DFT results

| formula | space group | case | functional | remark | result | expt. |
|---|---|---|---|---|---|---|
| rhombohedral BaSnO3 (barium stannate) | R-3m, #166 | - | r²SCAN shifted to the HSE06 gap | - | refractive index at long wavelengths 1.91; electronic permittivity 3.66; refractive index at 589 nm 1.95; birefringence at long wavelengths 0.024; birefringence at 589 nm 0.025; Abbe number 38 | BaSnO3 (Pm-3m): electronic permittivity 3.39 (single crystal, 298 K, melt-grown, ellipsometry); BaSnO3 (cubic perovskite, Pm-3m): refractive index 1.92 (single crystal, at 1800 nm) |
| rhombohedral K2BaSrI6 | R3, #146 | - | r²SCAN+D4 | - | mean electronic relative permittivity 2.904; long-wavelength refractive index (mean over directions) 1.704; birefringence (extraordinary less ordinary index) 0.000 | - |
| CoPd3 | R-3m | - | r2SCAN | - | interband ε2 (3 eV) 12; interband ε2 (5 eV) 4.8 | - |
| rhombohedral Ti3Cr2Si2C7 | R3m, #160 | - | SevenNet-l3i5 (machine-learned potential) | without LO-TO splitting | top optical phonon 819 cm-1 | - |
| orthorhombic ScTc(111) surface | Pmma, #51 | - | r2SCAN | - | surface energy 1.0 J/m2 | - |
| RbK2PaS4 | P2/m | - | r²SCAN+rVV10 | - | band centre from the valence band top (filled shells, Pa 5f) -1.01 eV; electrons per atom (filled shells, S 3p) 4.8; band centre from the valence band top (filled shells, S 3p) -1.42 eV | - |
| monoclinic Mg5HfO4(BO3)2 | P2/m, #10 | - | HSE06 | - | calculated least direct gap 4.00 eV | - |
| Pnma Ir2Si(010) on Fm-3m SrO(100) | - | - | r²SCAN+rVV10 | this method failed a lab check: work of separation | work of separation 1.35 J/m² | - |
| rhombohedral SnGe3Te4(11-20) surface | R3m, #160 | a half layer of Ge2Te2 termination above SnGeTe2 | r²SCAN+rVV10 | - | surface energy 0.5 J/m2 | - |
| cubic LuPb3(221) surface | Pm-3m, #221 | - | r2SCAN | - | work function 3.8 eV | - |
| β-copper pyrovanadate | - | - | r²SCAN+U | - | Neel temperature 22 K; mean field temperature 35 K; Curie Weiss temperature -29 K; magnon bandwidth 19 meV; fastest magnon speed 9.4 km/s; slowest magnon speed 2.3 km/s | Cu2V2O7 (Fdd2): Néel temperature 35 K (from the magnetisation, on a polycrystal) |
| Yb2S3 | Pnma | - | HSE06 | - | calculated band gap 1.2 eV | Yb2S3 (cubic): band gap 2.38 eV |